crystal; symmetry; system; experiment; functional; remark; result
K5H4Br; Immm; on the lattice of K5H4Cl; -; DFT (PBEsol); without LO-TO splitting; maximum zone-center phonon frequency (no LO-TO splitting) 725 cm⁻¹
B₂Ru₂Sm; Fddd, #70; -; -; r2SCAN meta-GGA; -; "λe-ph 0.37; relative contribution of the three lowest phonon branches to λ 29 %; Tc (superconducting, no 4f moments) 0.15 K; Tc (anisotropic gap, no 4f moments) 0.25 K; critical temperature Tc from McMillan's formula with 4f magnetism ignored 0.18 K; superconducting transition temperature from the Allen–Dynes equation without 4f moments 0.19 K"
Li₄O₁₂Te₃Ti; P2, #3; -; -; r2SCAN meta-GGA; -; "Bader volume averaged over Li sites 3.3 Å³; Bader volume averaged over Ti sites 6.9 Å³; Bader volume averaged over Te sites 10.6 Å³; Bader volume averaged over O sites 14.4 Å³"
hexagonal ILiO₃; -; on the r2SCAN structure; band gap 4.0 eV (room-temperature experimental gap); HSE06, changed by as much as spin-orbit coupling changes the semilocal one; -; calculated VBM–CBM gap 5.17 eV
Mg₃O₁₄Si₄V₂; C2/c, #15; -; -; r2SCAN+U; -; "effective density of states in the valence band at room temperature 4.1e+20 per cm³; VB1–VB2 splitting in the spin channel of the VBM 0.14 eV; depth of the opposite-spin valence-band top below the VBM 2.46 eV"
BiCa₂InO₆; P2₁/c, #14; -; -; r2SCAN meta-GGA; -; B0 140 GPa
CdCu₂Se₅Zn₂; R3m, #160; -; -; HSE06 hybrid DFT; -; calculated VBM–CBM gap 0.00 eV
rutile GeO2; P42/mnm; +1.5% shear strain between [001] and [110]; -; SevenNet-l3i5+D3(BJ) (machine-learned potential); -; lowest zone-center optical phonon frequency (negative if imaginary) 146.9 cm⁻¹
hexagonal La₂O₃; -; -; bulk modulus 113 GPa (powder, high-pressure equation of state); revTPSS, Reuss's bound, as under hydrostatic pressure; -; B0 111 GPa
Br₁₄Ga₃In₆; P3, #143; -; -; r2SCAN+rVV10; -; net magnetic moment μ 0.00 Bohr magnetons per atom
Na3ZrV2Se6; C2/m; -; -; r2SCAN meta-GGA; -; calculated VBM–CBM gap 0.39 eV
CoO₆RuSr₃; C2/c, #15; -; -; r2SCAN+U; -; "stiffness coefficient c44 53.0 GPa; stiffness coefficient c55 73.0 GPa; stiffness coefficient c66 62.0 GPa; stiffness coefficient c15 18.4 GPa; stiffness coefficient c25 -11.3 GPa; stiffness coefficient c35 -5.3 GPa"
Cd2AsI; I-42d; -; -; HSE06 hybrid DFT; -; "calculated lowest direct bandgap 1.49 eV; calculated Eg^SOC 1.32 eV"
RhS₈V₄; P1̄, #2; -; -; HSE06 hybrid DFT; -; calculated VBM–CBM gap 0.90 eV
Pt₆TaW; P6̄m2, #187; -; -; HSE06 hybrid DFT; -; lowest zone-center optical phonon frequency (negative if imaginary) 74.97 cm⁻¹
Cd₂RuZr₆; P6̄2m, #189; -; -; OFR2; -; formation energy from the elements -0.17 eV per atom
O₂Se; P4₁2₁2, #92; -; -; r2SCAN+rVV10; -; calculated lowest direct bandgap 3.03 eV
MgZnSe2; P-4m2; electrons; -; HSE06+SOC; -; "thermoelectric power at 600 K and a carrier density of 1e+18 cm⁻³ -359 μV K⁻¹; thermoelectric power at 600 K and a carrier density of 1e+19 cm⁻³ -174 μV K⁻¹; thermoelectric power at 600 K and a carrier density of 1e+20 cm⁻³ -53 μV K⁻¹"
CoCs₃O₅Rb₃Zn; Cm, #8; -; -; r2SCAN+U; -; "effective density of states in the valence band at room temperature 6.2e+20 per cm³; VB1–VB2 splitting in the spin channel of the VBM 0.36 eV; depth of the opposite-spin valence-band top below the VBM 0.21 eV"
Zr3GaO; Cmcm; neutral Zr vacancy (14-fold site), 30-atom cell; -; DFT-LDA; -; density of states N(E) averaged over approximately EF ± 0.4 eV 0.599 states/eV per atom
AuTi₂Zn₂; P4/mbm, #127; -; -; r2SCAN meta-GGA; -; calculated VBM–CBM gap 0.00 eV
PbN2Cl2; C2/m; -; -; HSE06 hybrid DFT; -; "calculated lowest direct bandgap 4.65 eV; calculated Eg^SOC 3.49 eV; calculated direct band gap with SOC 4.15 eV"
cubic copper tantalum selenide (110)/cubic boron phosphide (110) heterojunction; -; -; -; r2SCAN+rVV10 with HSE06 band edges; -; "VBO (Cu₃TaSe₄ − BP) -0.31 eV; CBO (Cu₃TaSe₄ − BP) 0.14 eV"
B₇FMg₃O₁₃ boracite; -; at 600 K; -; r2SCAN meta-GGA; -; "ω at 50% κph accumulation (100 nm grains) 109 cm⁻¹; ω at 90% κph accumulation (100 nm grains) 336 cm⁻¹"